DFT results

[r2SCAN+rVV10] OsPtSb₆ (C2/m): bulk elastic modulus = 106 GPa
[DFT-HSE06] Nb₂W₃ (R-3m): bulk elastic modulus = 269 GPa
[r2SCAN+rVV10] La₄GeTe₂Se (P2/m): bulk elastic modulus = 63 GPa
[DFT-r2SCAN] CrMn₅Co₂ (I4/mmm): bulk elastic modulus = 109 GPa
[r2SCAN+rVV10] C₁₆H₂₄Mn₂N₂O₁₀ (P-1): bulk elastic modulus = 25 GPa
[DFT-r2SCAN] Zr₂NiSi₄Te₂ (I4/mmm): bulk elastic modulus = 44 GPa
[DFT-r2SCAN] Ga5O7(OH) (P63mc): bulk elastic modulus = 195 GPa
[DFT-r2SCAN] HoRuGe (Pnma): bulk elastic modulus = 136 GPa
[SevenNet-0 (machine-learned potential)] La₂AgP₂O (C2/m): bulk elastic modulus = 79 GPa
[r2SCAN+rVV10] chalcopyrite In₀.₅Ga₀.₅P (I-42d): bulk elastic modulus = 80 GPa
[Stillinger-Weber (force field)] wurtzite CdTe: bulk elastic modulus = 43 GPa; vs experiment: CdTe (F-43m): bulk modulus = 42.4 GPa
[DFT-r2SCAN] KBaHgSb (P-43m): bulk elastic modulus = 21 GPa
[r2SCAN+U] tetragonal BiCoO₃ (P4mm): bulk elastic modulus = 89 GPa
[DFT-r2SCAN] VWMnB₄ (Imm2): bulk elastic modulus = 278 GPa
[r2SCAN+U] LaMo₂O₆ (P2₁): bulk elastic modulus = 131 GPa
[r2SCAN+D4] Sb₄Te₇ (R-3m): bulk elastic modulus = 27 GPa
[DFT-r2SCAN] LaCoN₃ (C2/m): bulk elastic modulus = 82 GPa
[PET-OMat-S (machine-learned potential)] MnPtCu2 (P4/mmm): bulk elastic modulus = 152 GPa
[DFT-r2SCAN] V₂CoH₆ (I4/mmm): bulk elastic modulus = 125 GPa
[DFT-r2SCAN] Sc₂TaGaC₂ (P6₃/mmc): bulk elastic modulus = 144 GPa
[DFT-PBEsol] LaInGaSn (Pmmm): bulk elastic modulus = 63 GPa
[optPBE-vdW] Al₂GeTe (I-42d): bulk elastic modulus = 48 GPa
[DFT-r2SCAN] Mg₃In (P6₃/mmc): bulk elastic modulus = 44 GPa
[DFT-r2SCAN] Th₂CuC₂ (I4/mmm): bulk elastic modulus = 126 GPa